Fd-3m Ca2Ta2O7(100) on P2/c GdTaO4(001); r²SCAN+rVV10 with HSE06 band edges (remark: 4f levels left out); hole barrier from Ca2Ta2O7 into GdTaO4: 0.65 eV; electron barrier from GdTaO4 into Ca2Ta2O7: -1.24 eV
Ca5Au2 (C2/c, monoclinic); r2SCAN meta-GGA; average volume per atom: 31.7 Å^3/atom [expt.: volume = 31.50 Å³/atom (diffraction)]
non-crystalline FeTaB (atomic ratio Fe:Ta:B = 67:6:27); r2SCAN meta-GGA (remark: a learned potential made the glass); harmonic specific heat at 500 K: 0.451 kJ/(kg K); harmonic specific heat at 600 K: 0.461 kJ/(kg K)
(100) Cu2ZnSnSe2S2 surface (Fmm2, orthorhombic); r2SCAN meta-GGA; specific surface energy: 0.44 J m-2
MnRhPdPt (Pmmm, orthorhombic); r2SCAN meta-GGA; electric field gradient asymmetry η at the palladium nucleus: 0.68
copper(II) hexafluoroarsenate (P-1, triclinic); r²SCAN+rVV10; mean force-constant self-term for Cu: 207 N/m; mean force-constant self-term for As: 813 N/m; mean force-constant self-term for F: 195 N/m
CdAg3 (Pm-3m); r2SCAN meta-GGA; average volume per atom: 18.0 Å^3/atom
C4H6Cl2N2OV (P-1, triclinic); r²SCAN+rVV10; E_above_hull: 262 meV/atom; cohesive energy: 4.58 eV/atom; ρ_calc: 1.81 g/cm³
ScPt2Au (I4/mmm); r2SCAN meta-GGA; L* (CIELAB colour): 79; colour parameter a*: 3; CIELAB b*: 5; chroma C*: 6
Sc5Si2Sb (I4/mcm, tetragonal); r2SCAN meta-GGA; m(Sb): -0.05 μB
glassy Al2SiO5, electrons trapped by the film itself; HSE06 hybrid DFT (remark: this method failed its lab check; a learned potential made the glass; HSE06 spreads holes too much in silica; often metastable); σ[ε(0/-1)] over sites, level referenced to the VBM: 0.20 eV
BaPdO2 (Cmcm, orthorhombic); r2SCAN meta-GGA; bulk elastic modulus: 78 GPa
sinoite (disilicon dinitride oxide), B_{Si}–O_{N} center; HSE06 hybrid DFT; binding energy Eb for Fermi level at the valence band maximum (energy cost of separating the pair): 0.68 eV; binding energy Eb for Fermi level in the middle of the gap (energy cost of separating the pair): 2.01 eV; binding energy Eb for neutral defects (energy cost of separating the pair): 5.59 eV
cubic BAs (F-43m); r2SCAN meta-GGA; dNN(B–As): 2.07 Å
Ba2CaSnSe4 (P2/m, monoclinic), Bi_{Se} (next to 3 Ba, 1 Ca and 2 Sn), substituted fraction x = 1/16; DFT (PBEsol); net spin magnetisation per cell: 1 μB; largest atomic spin magnetic moment: 0.196 μB
Zn2AlNSe2 (Cmc21); DFT (PBEsol); lowest optical-branch frequency at the BZ center (negative for an imaginary mode): 69.59 cm⁻¹
CoPt2Al4 (R-3m); r2SCAN meta-GGA; d ln M/d ln V: 7.17; bulk modulus: 157 GPa
YAg2ScO4 (P-3m1); r2SCAN meta-GGA; CBM effective mass: 0.63 m_e
BaCuV2O7 (Pnma), neutral Ba vacancy, Ba-rich; r2SCAN meta-GGA; defect formation energy (no ionic relaxation): 10.68 eV; Δμ_tot: 0.0 μB
Sr2IrZn (Amm2, orthorhombic); r2SCAN meta-GGA; bare plasma frequency ωpl: 3.42 eV; r.m.s. Fermi speed: 5.43 ×10⁵ m/s; resistivity–mean free path product (ρλ): 23.8 ×10⁻¹⁶ Ω m²; ħω_p,min: 2.46 eV; maximum plasma frequency: 4.39 eV; resistivity × MFP along the best axis: 15.2 ×10⁻¹⁶ Ω m²
Hf2Ni21B6 (Fm-3m, cubic); r²SCAN, at 300 K with vibrations; V(300 K) from r2SCAN with phonon contributions: 10.03 Å^3/atom
Ba2NiF6 (P-3m1); r²SCAN+U; ∂Eg/∂p: 5.5 meV/GPa; calculated volumetric deformation potential of the energy gap: -0.44 eV; calculated aV (lowest direct gap): -0.42 eV; d ln M/d ln V: -0.01; bulk modulus: 81.1 GPa
CuBe2GaTe4 (I-42m, tetragonal), v_{Ga}^{0}, Ga-rich limit; r²SCAN+rVV10; defect formation energy (no ionic relaxation): 2.73 eV
R-3m Bi4Se3(0001) on Pnma SrCaSn(001); r²SCAN+rVV10 with HSE06 band edges (remark: this method failed a lab check: a barrier's change between two metals on one substrate); n-type Schottky barrier: 0.57 eV; p-type Schottky barrier: 0.05 eV